{"compound": "2H-gallium phosphide (GaP)", "method": "GGA-PBEsol", "lowest zone-centre optic mode frequency (negative when imaginary) [cm^-1]": 73.16, "average linear CTE at 300 K [10⁻⁶/K]": 4.811, "CTE perpendicular to c at 300 K [10⁻⁶/K]": 4.737, "CTE ∥ c at 300 K [10⁻⁶/K]": 4.960, "Grüneisen constant γ at 300 K": 0.672, "C_P(T = 300 K) [J/(mol K)]": 43.78, "measured": "GaP (F-43m): linear thermal expansion coefficient = 4.65 10⁻⁶/K (295 K), Grüneisen parameter = 0.76 (high-temperature value, thermal expansion); GaP (sphalerite, F-43m): linear thermal expansion coefficient = 4.7 10⁻⁶/K; GaP (zincblende, F-43m): linear thermal expansion coefficient = 5.3 10⁻⁶/K (300 K), heat capacity = 43.903 J/(mol K) (300 K)"}
{"compound": "CsNi2S2", "space_group": "I4/mmm", "system": "double counting: fixed, kelvin: 600", "method": "PBEsol+DMFT at 600 K with a fixed double counting", "magnetic-ion share of the DMFT DOS at the gap edge where that share is smaller (0 if gapless or if a wide band sets the gap) [%]": 0.0, "electronic heat capacity coefficient by DMFT [mJ/(mol K²)]": 26.0}
{"compound": "Rb3CuC4", "space_group": "R-3m", "method": "r²SCAN, harmonic, at constant volume", "harmonic heat capacity C_V at 298 K (r2SCAN) [J/(mol K)]": 168.0}
{"compound": "Mn5Na6Te8", "space_group": "C2", "method": "a learned potential, harmonic, at constant volume, on a structure that the potential relaxed and DFT didn't", "harmonic vibrational heat capacity at T = 298 K using a machine-learning force field (MLFF) [J/(mol K)]": 460}
{"compound": "Pd4Tb8CaBa3O20", "space_group": "I4", "method": "r²SCAN, harmonic", "ratio of the frequencies just above and just below the lowest phonon gap in r2SCAN (1 for a gapless spectrum)": 1.24, "phonon zero-point energy computed with the r2SCAN functional [meV per atom]": 52.6, "r2SCAN phonon entropy S_ph(298 K) [J/(mol K)]": 907}
{"compound": "rock-salt sodium iodide (NaI)", "method": "DFT-LDA", "average linear CTE at 300 K [10⁻⁶/K]": 36.52, "Grüneisen constant γ at 300 K": 1.735, "C_P(T = 300 K) [J/(mol K)]": 51.58, "entropy at 298.15 K [J/(mol K)]": 94.24, "measured": "linear thermal expansion coefficient = 47 10⁻⁶/K (NaCl type), Grüneisen parameter = 1.66 (NaCl structure, 298 K, thermal expansion data), heat capacity = 52.1 J/(mol K) (298.15 K, evaluated compilation), standard entropy = 98.5 J/(mol K) (298 K)"}
{"compound": "CdTe (cadmium telluride)", "space_group": "Cmc2_1", "method": "GGA-PBEsol", "average linear CTE at 300 K [10⁻⁶/K]": 3.958, "Grüneisen constant γ at 300 K": 0.416, "C_P(T = 300 K) [J/(mol K)]": 48.78, "entropy at 298.15 K [J/(mol K)]": 95.80, "measured": "Cd0.5Te0.5 (alloy, F-43m): heat capacity = 25.08 J/(mol K) (298 K, handbook value); CdTe (F-43m): linear thermal expansion coefficient = 5 10⁻⁶/K (300 K), Grüneisen parameter = 0.52 (high-temperature value, thermal expansion), standard entropy = 23 cal/(mol K) (300 K)"}
{"compound": "ZB gallium arsenide (GaAs)", "method": "GGA-PBEsol", "average linear CTE at 300 K [10⁻⁶/K]": 6.215, "Grüneisen constant γ at 300 K": 0.754, "C_P(T = 300 K) [J/(mol K)]": 46.70, "entropy at 298.15 K [J/(mol K)]": 66.04, "measured": "linear thermal expansion coefficient = 6 10⁻⁶/K (298 K), Grüneisen parameter = 0.75 (high-temperature value, thermal expansion), heat capacity = 50.6 J/(mol K) (zincblende, 300 K), standard entropy = 64.2 J/(mol K) (298.15 K, evaluated compilation)"}
{"compound": "OsTe2", "space_group": "Pnnm", "system": "element: Te", "method": "r²SCAN+rVV10, harmonic", "ratio of the frequencies just above and just below the lowest phonon gap in r2SCAN (1 for a gapless spectrum)": 1, "phonon zero-point energy computed with the r2SCAN functional [meV per atom]": 29.8, "r2SCAN phonon entropy S_ph(298 K) [J/(mol K)]": 99.9, "centroid of the Te-projected phonon DOS calculated with r2SCAN [cm^-1]": 164, "tellurium mean force constant ⟨F⟩ calculated with r2SCAN [N/m]": 218, "square root of the one-axis MSD of tellurium atoms at 0 K calculated with the r²SCAN functional [angstrom]": 0.03}
{"compound": "Sr2K5P3", "space_group": "P6_3mc", "method": "a learned potential, quasi-harmonic to first order, at constant pressure, on a structure that the potential relaxed and DFT didn't", "constant-pressure heat capacity at 300 K from a machine-learning potential [J/(mol K)]": 247}
{"compound": "bromargyrite (silver bromide) (AgBr)", "method": "PET-OMAD-S (machine-learned potential)", "average linear CTE at 300 K [10⁻⁶/K]": 27.29, "Grüneisen constant γ at 300 K": 2.311, "C_P(T = 300 K) [J/(mol K)]": 52.02, "entropy at 298.15 K [J/(mol K)]": 105.88, "measured": "linear thermal expansion coefficient = 34.1 10⁻⁶/K (295 K, compiled room-temperature measurements), Grüneisen parameter = 2.354 (rock salt, 298 K), heat capacity = 50.6 J/(mol K), standard entropy = 25.6 cal/(mol K) (298.15 K)"}
{"compound": "delafossite copper indium oxide (CuInO2)", "method": "GGA-PBEsol", "lowest zone-centre optic mode frequency (negative when imaginary) [cm^-1]": 123.5, "average linear CTE at 300 K [10⁻⁶/K]": 4.175, "CTE perpendicular to c at 300 K [10⁻⁶/K]": 4.988, "CTE ∥ c at 300 K [10⁻⁶/K]": 2.550, "Grüneisen constant γ at 300 K": 0.646, "C_P(T = 300 K) [J/(mol K)]": 80.88}
{"compound": "cubic Laves phase yttrium dialuminide (YAl2)", "method": "r²SCAN, harmonic", "ratio of the frequencies just above and just below the lowest phonon gap in r2SCAN (1 for a gapless spectrum)": 1.07, "phonon zero-point energy computed with the r2SCAN functional [meV per atom]": 38.9, "r2SCAN phonon entropy S_ph(298 K) [J/(mol K)]": 82.2}
{"compound": "CuNiYb2", "space_group": "Amm2", "method": "PBEsol, quasi-harmonic to first order, at constant pressure", "molar heat capacity C_p at 300 K using the PBEsol functional [J/(mol K)]": 102.8}
{"compound": "AlGa3As4", "space_group": "R3m", "method": "PET-OMAD-S (machine-learned potential)", "entropy at 298.15 K [J/(mol K)]": 257.12}
{"compound": "Sc2PbRb3O4", "space_group": "P1", "method": "a learned potential, harmonic, on a structure that the potential relaxed and DFT didn't", "ω_upper/ω_lower of the lowest phonon gap (MLIP, 1 if none)": 1, "zero-point energy from a machine-learned potential [meV per atom]": 46.8, "harmonic lattice entropy at 298 K from ML force field phonons [J/(mol K)]": 312}
{"compound": "SrAlGeH", "space_group": "P3m1", "system": "temperature: 300", "method": "self-consistent phonons (a learned potential corrected by r²SCAN, on DFT's structure as the potential relaxed it when warm)", "vibrational entropy at 300 K from SCPH with an r2SCAN-corrected machine-learning potential [J/(mol K)]": 101.6, "minimum T with no imaginary phonon modes (SCPH + r²SCAN-corrected MLIP) [K]": 0.0}
{"compound": "AlNi2Zr", "space_group": "Fm-3m", "method": "GGA-PBEsol", "lowest zone-centre optic mode frequency (negative when imaginary) [cm^-1]": 99.51, "average linear CTE at 300 K [10⁻⁶/K]": 11.18, "Grüneisen constant γ at 300 K": 1.959, "C_P(T = 300 K) [J/(mol K)]": 97.00, "entropy at 298.15 K [J/(mol K)]": 131.64}
{"compound": "YNbO4 (yttrium niobate)", "space_group": "I4_1/amd", "method": "a learned potential, quasi-harmonic to first order, at constant pressure, on a structure that the potential relaxed and DFT didn't", "constant-pressure heat capacity at 300 K from a machine-learning potential [J/(mol K)]": 115.2}
{"compound": "Al4SbP3", "space_group": "P-43m", "method": "GGA-PBE", "average linear CTE at 300 K [10⁻⁶/K]": 4.173, "Grüneisen constant γ at 300 K": 0.578, "C_P(T = 300 K) [J/(mol K)]": 172.00, "entropy at 298.15 K [J/(mol K)]": 195.28}
{"compound": "rock-salt titanium nitride (TiN)", "method": "r²SCAN, harmonic", "ratio of the frequencies just above and just below the lowest phonon gap in r2SCAN (1 for a gapless spectrum)": 1.68, "phonon zero-point energy computed with the r2SCAN functional [meV per atom]": 73.2, "r2SCAN phonon entropy S_ph(298 K) [J/(mol K)]": 30.4, "harmonic heat capacity C_V at 298 K (r2SCAN) [J/(mol K)]": 36.6, "measured": "standard entropy = 7.24 cal/(mol K) (NaCl type, 298 K), heat capacity = 36.2 J/(mol K)"}
{"compound": "Sc2HgS4", "space_group": "Fd-3m", "system": "temperature: 300", "method": "PET-OMat, anharmonic (SCPH), at 300 K, on a structure that the potential relaxed and DFT didn't", "MLIP-based SCPH volume V at T = 300 K [A^3/atom]": 23.11, "S_vib (300 K, SCPH, MLIP) [J/(mol K)]": 220.5}
{"compound": "A15 Cr3Ge", "method": "GGA-PBEsol", "lowest zone-centre optic mode frequency (negative when imaginary) [cm^-1]": 161.1, "average linear CTE at 300 K [10⁻⁶/K]": 7.203, "Grüneisen constant γ at 300 K": 1.708, "C_P(T = 300 K) [J/(mol K)]": 91.12, "entropy at 298.15 K [J/(mol K)]": 92.92}
{"compound": "wurtzite beryllium oxide (BeO)", "system": "pressure: 3 GPa", "method": "PET-OMAD-S (machine-learned potential)", "lowest zone-centre optic mode frequency (negative when imaginary) [cm^-1]": 300.8, "average linear CTE at 300 K [10⁻⁶/K]": 4.663, "CTE perpendicular to c at 300 K [10⁻⁶/K]": 5.648, "CTE ∥ c at 300 K [10⁻⁶/K]": 2.692, "Grüneisen constant γ at 300 K": 0.983, "C_P(T = 300 K) [J/(mol K)]": 26.02, "measured": "BeO (P63mc) at ambient pressure: Grüneisen parameter = 1.19 (298 K), heat capacity = 25.76 J/(mol K) (300 K); BeO (hexagonal, P63mc) at ambient pressure: linear thermal expansion coefficient = 8.5 10⁻⁶/K (single crystal, in the basal plane, 293 to 1073 K), linear thermal expansion coefficient = 7.47 10⁻⁶/K (along c); BeO (α, P63mc) at ambient pressure: linear thermal expansion coefficient = 8.9 10⁻⁶/K (ceramic, 298 to 1273 K, 99.5% BeO, 2.90 g/cm3)"}